Simulation summary

Compound  Symmetry  System  Theory  Remark  Result  experimental value
interface between Pt (001) and K-terminated KMgF3 (001)  -  -  r²SCAN+rVV10 with HSE06 band edges  -  Schottky barrier height for electrons 6.14 eV  -
In2Si2O7 (010)/cubic GeTe (111) interface  -  -  r²SCAN+rVV10 with HSE06 band edges  -  valence-band offset (In2Si2O7 minus GeTe) -3.91 eV; conduction-band offset (In2Si2O7 minus GeTe) 0.588 eV  -
orthorhombic PbNb6S16  #38  -  SevenNet-l3i5 (machine-learned potential)  without LO-TO splitting  maximum zone-center phonon frequency (no LO-TO splitting) 442 cm⁻¹  -
CaZrO3 (100) on cubic GaN (110)  -  -  r²SCAN+rVV10  -  work per unit area to separate the interface into two free surfaces 1.75 J m-2; shortest interatomic distance across the interface 1.92 angstrom; interface dipole potential -1.11 eV  -
interface of GaAs with InAlAs (In fraction 0.25) on a (001) GaAs substrate  -  -  HSE06+SOC  -  conduction-band offset (In0.25Al0.75As minus GaAs) 0.174 eV; valence-band offset (GaAs minus In0.25Al0.75As) 0.312 eV; computed E_g(GaAs) 1.304 eV; computed E_g(In0.25Al0.75As) 1.791 eV  -
4H hexagonal Ag  -  (0001) biaxial strain, ε = -2%  DFT-r2SCAN  -  computed VBM–CBM gap 0.00 eV  unstrained Ag (phase not stated): band gap 0 eV (a metal, no gap)
Na3AgO2  Ibam  -  DFT-r2SCAN  -  shear elastic modulus 31.5 GPa; Young's modulus of elasticity 80.0 GPa; Poisson's coefficient ν 0.27; calculated density 4.00 g/cm³; bulk modulus 58.3 GPa; universal anisotropy index A^U 0.12  -
trigonal ordered AgIn0.5Al0.5O2  #164  missing O atom, 2d position (1/3, 2/3, 0.09), host decomposition products as chemical reservoirs  r²SCAN with HSE06 band edges  further charges may be stable  formation energy E_f of the defect with charge +1 for a Fermi level at the top of the valence band 1.79 eV; formation energy E_f of the defect with charge 0 for a Fermi level at the top of the valence band 2.60 eV  -
orthorhombic YMgGaSn  #47  Mössbauer hyperfine parameters of 119Sn  DFT-r2SCAN  -  tin isomer shift referenced to SnO2 or CaSnO3 2.00 mm/s; Mössbauer quadrupole splitting of tin -1.39 mm/s; EFG tensor eigenvalue V_zz for Sn 15.3 ×10²¹ V/m²; asymmetry parameter η of the Sn EFG tensor 0.78  -
tetragonal ordered ZnSn0.5Ge0.5N2  #82  -  DFT-r2SCAN  -  average phonon frequency of the Zn atoms 182 cm⁻¹; average phonon frequency of the Sn atoms 193 cm⁻¹; average phonon frequency of the Ge atoms 274 cm⁻¹; average phonon frequency of the N atoms 564 cm⁻¹  -
TiIrPdAl  I-4m2  -  DFT-r2SCAN  -  unscreened Drude plasma energy 2.27 eV; smallest principal value of unscreened ħω_p 1.92 eV; energy of the lowest-lying plasmon 13.43 eV; solar absorptance α_s (opaque) 46 %; visible light transmission (VLT) through a 10 nm film 20 %; width of the hyperbolic frequency range 0.00 eV  -
triclinic Ca2MgFe(CO3)4  #2  T/K = 600  r²SCAN+U  -  50% thermal conductivity accumulation frequency at 100 nm grain size 82 cm⁻¹; 90% thermal conductivity accumulation frequency at 100 nm grain size 237 cm⁻¹  -
P-3m1 Ta2C(01-11) on F-43m GaP(110)  -  -  r²SCAN+rVV10  -  shortest interatomic distance across the interface 2.18 angstrom; interface dipole potential 0.26 eV  -
cubic Y8P6N  #225  -  DFT-r2SCAN  -  ΔH_f -1.69 eV per atom  -
monoclinic Ba7Ir6O19  #12  -  DFT-r2SCAN  -  electron band mass 3.10 m_0  -
LaNbRu2  P4/mmm  -  DFT-r2SCAN  -  Nb quadrupolar coupling magnitude 10.8 MHz; highest zero-field quadrupole resonance frequency of the Nb nuclei 1.79 MHz; EFG tensor eigenvalue V_zz for Ru 2.11 ×10²¹ V/m²; asymmetry parameter η of the Ru EFG tensor 0.00; Ru quadrupolar coupling magnitude 23.5 MHz; highest zero-field quadrupole resonance frequency of the Ru nuclei 7.05 MHz  -
Fm-3m YSe(100) on P213 ZrOS(100)  -  -  r²SCAN+rVV10  -  shortest interatomic distance across the interface 2.24 angstrom; interface dipole potential -1.22 eV  -
tetragonal Ca12Rh5  #87  -  DFT-r2SCAN  -  ΔH_f -0.27 eV per atom  -
orthorhombic Fr2ZrSe3  #63  -  r²SCAN+rVV10  -  avg. Bader vol. (Fr) 44.7 Å^3; avg. Bader vol. (Zr) 14.9 Å^3; avg. Bader vol. (Se) 41.6 Å^3  -
a-O0.7143Ta0.2857  -  Gd-on-Ta substitution  DFT-HSE06  this method missed its lab check; a learned potential made the glass  standard deviation of the site distribution of vertical levels for the -1 to -2 transition, referenced to the valence band top 0.38 eV  -
Zr2WSi2  P4/mbm  -  vdW-DF-cx  -  ΔH_f -0.78 eV per atom  -
trigonal Mg3Zn3Se5Te  #156  -  PBEsol0+SOC  -  mean atomic volume 25.0 Å^3/atom  -
orthorhombic VMn2Pd6  #69  -  DFT-r2SCAN  -  V 3d PDOS per atom integrated over occupied states 3.7; DOS-weighted average of E − E_F over occupied V 3d states -1.88 eV; Mn 3d PDOS per atom integrated over occupied states 5.5; DOS-weighted average of E − E_F over occupied Mn 3d states -3.13 eV; Pd 4d PDOS per atom integrated over occupied states 9.4; DOS-weighted average of E − E_F over occupied Pd 4d states -2.96 eV  -
(100) tetragonal Ta2RuPt surface  #139  6.1 Å thick film  DFT-PBEsol  -  work function 4.71 eV  -
rock-salt ZrC  -  +1% axial strain in the [111] direction  HSEsol  -  minimum optical phonon frequency ω_min at the Γ point (imaginary modes negative) 412.1 cm⁻¹  -
matlockite-type SrClF  -  -  r²SCAN+rVV10  -  orientation-averaged shear modulus G 29.5 GPa; isotropic modulus of elasticity E 75.6 GPa; isotropic Poisson ratio ν 0.282; elastic stiffness c11 99.0 GPa; elastic stiffness c12 30.9 GPa; elastic stiffness c13 44.4 GPa  C11 93.8 GPa (ultrasonic and Brillouin scattering), C12 29.6 GPa (ultrasonic and Brillouin scattering)
cubic In3S4  #227  -  r²SCAN, with independent particles  -  extinction coefficient κ of the film at a wavelength of 365 nm 0.67; refractive index n of the film at 365 nm 2.97  -
orthorhombic RbNa2AgO2  #58  -  DFT-r2SCAN  -  electron effective mass m_n* (density of states) 0.89 m_0; CB effective density of states at room temperature 2.1e+19 cm^-3; spacing of the two lowest CBs 1.14 eV; hole effective mass m_h* 9.5 m_0; m_h* (DOS) 18 m_0; valence band effective density of states N_v at room temperature 1.9e+21 cm^-3  -
triclinic C32H34N4O2  #2  -  r²SCAN+rVV10  -  electron effective mass m_n* (density of states) 9.3 m_0; CB effective density of states at room temperature 7.1e+20 cm^-3; separation between the lowest conduction band and the next one of the same spin 1.14 eV; m_h* (DOS) 12 m_0; valence band effective density of states N_v at room temperature 1.1e+21 cm^-3; energy separation to the next valence band of the same spin 0.65 eV  -
hexagonal Na3P  #185  -  DFT-r2SCAN  -  EFG tensor eigenvalue V_zz for P 0.94 ×10²¹ V/m²; asymmetry parameter η of the P EFG tensor 0.18  -
quadruple perovskite YCu3Mn4O12  -  -  r²SCAN+U  -  absorption cross section per particle volume (C_abs/V) for a small sphere immersed in water, 400 to 700 nm 9.9 μm²/μm³; absorption cross section per particle volume (C_abs/V) for a small sphere immersed in water, 700 to 1350 nm 4.2 μm²/μm³  -
rhombohedral LaTi4Se8  #166  -  DFT-r2SCAN  -  net magnetic moment μ 0.00 μ_B/atom  -